LDA gives InB3Sb2As2 in Amm2 (remark: without LO-TO splitting) a highest zone-center phonon of 608 cm⁻¹.
SevenNet-0 (machine-learned potential) gives chromium diboride in #166 a volume of 8 Å³ per atom. In experiments on CrB2 (P6/mmm), the volume is 7.82 Å³/atom (diffraction).
HSE06 predicts that intermetallic WCu5 in #155 (lattice parameters set to WPt5 values) has a magnetic moment of 0.4 μB per atom.
r2SCAN shifted to the HSE06 gap gives Yb2P2O7 in #12 a refractive index at long wavelengths of 1.79, an electronic permittivity of 3.21, a refractive index at 589 nm of 1.89, a birefringence at long wavelengths of 0.024, a birefringence at 589 nm of 0.028 and an onset of direct absorption at 1 per μm of 2.58 eV.
r2SCAN predicts that intermetallic Fe5Rh2Pt in #139 has a sizes of spin moments (with spin-orbit coupling, Rh) of 1.07 μB, a sizes of spin moments (with spin-orbit coupling, Pt) of 0.58 μB and a net spin moment (with spin-orbit coupling) of 18.15 μB per formula unit.
rev-vdW-DF2 gives Y2RuNiZn in Imm2 (+2% biaxial strain in the (001) plane, other dimensions held) a calculated band gap of 0.0 eV.
r2SCAN+rVV10 gives SbAsTeSe2 in #160 a calculated band gap of 0.3 eV.
r2SCAN predicts that lead titanium oxide (PbTi2O5) in #59 (remark: without LO-TO splitting) has a highest zone-center phonon of 870 cm⁻¹.
r2SCAN gives the (1 0 -1) face of magnesium zinc oxide (Mg2Zn5O7) in #4 an adsorption energy of whole H2 in r2SCAN of -0.14 eV.
SevenNet-0 (machine-learned potential) predicts that MgIn2Se2Te2 in #5 has a volume of 33 Å³ per atom.
r2SCAN predicts that KBi(CO3)2 in C2/c has a nearest neighbours (C–O) of 1.26 Å, a nearest neighbours (Bi–O) of 2.41 Å and a nearest neighbours (K–O) of 2.79 Å.
r2SCAN with HSE06 band edges gives Si on B's site in ZnTi(BO3)2 in P21/c (remark: further charges may be stable) a unpaired electrons (charge +1) of 0.00 and a unpaired electrons (charge 0) of 1.
HISS predicts that ruthenium platinum oxide (RuPtO4) in #65 (remark: doubtful: the run may have ended in a false, metastable or unconverged electronic or spin state; without LO-TO splitting) has a highest zone-center phonon of 837 cm⁻¹.
r2SCAN gives intermetallic La8Ir4Au in #166 a calculated band gap of 0.0 eV.
SevenNet-0 (machine-learned potential) gives intermetallic Ta2V3Rh in #166 a volume of 15 Å³ per atom.
r2SCAN+rVV10 gives Cmcm ScGe2(010) on Imma Zn2SnO4(001) [spinel (100)] (remark: this method failed a lab check: work of separation) a work of separation of 2.35 J/m².
r2SCAN predicts that intermetallic Y3Ir2PtIn3 in #189 has a nearest neighbours (Pt–In) of 2.77 Å, a nearest neighbours (Ir–In) of 2.82 Å and a nearest neighbours (Y–Ir) of 3.01 Å.
HSE06 predicts that magnesium indium tantalum nitride (Mg2InTaN4) in #121 has an electronic permittivity of 5.07, a refractive index of 2.25, a birefringence of 0.170, a reflectance below the gap of 0.148 and an electronic polarisability of 15.1 Å³ per formula unit.
r2SCAN with HSE06 band edges gives the point defect Al_Si in cuspidine (Ca4Si2O7F2) (4e position (0.23, 0.19, 0.63), grown under conditions most conducive to this defect) a formation energy with Fermi level at valence band top (charge 0) of 2.03 eV and a formation energy with Fermi level at valence band top (charge -1) of 3.37 eV.
r2SCAN predicts that intermetallic La4Mg3Sn in #166 has a states at the Fermi level of 1.01 per eV per atom.
the study of a defect (r2SCAN+rVV10, against HSE06's band edges) predicts that Si on As's site in Al4Sb3As in P-43m has a defect's formation energy in mid-gap, under the growth that favours it of 0.36 eV.
r2SCAN + SOC gives conduction electrons in gray arsenic in #166 (remark: The undoped crystal's own electrons and holes change the coefficient by 10 μV/K or more up to 10²⁰ per cm³ at 300 K, up to 10²¹ at 600 K and up to 10²¹ at 900 K, and the second set's often at heavier doping and lower temperature too. Those values, of which some even have their sign reversed, hang on the overlap, and on giving electrons and holes the same relaxation time. r2SCAN can close a real gap. HSE06 gives these bands no gap) a Seebeck coefficient at 300 K (doping 1e+18 per cm³) of 12 μV/K, a Seebeck coefficient at 300 K (doping 1e+19 per cm³) of 12 μV/K, a Seebeck coefficient at 300 K (doping 1e+20 per cm³) of 11 μV/K and a Seebeck coefficient at 300 K (doping 1e+21 per cm³) of -22 μV/K.
r2SCAN gives intermetallic FeRh4ZnAl2 in #123 a permittivity at 633 nm (ε1) of 5.8 and a permittivity at 633 nm (ε2) of 24.
HSE06 gives Zn4SSe2Te in #38 a calculated band gap of 1.6 eV.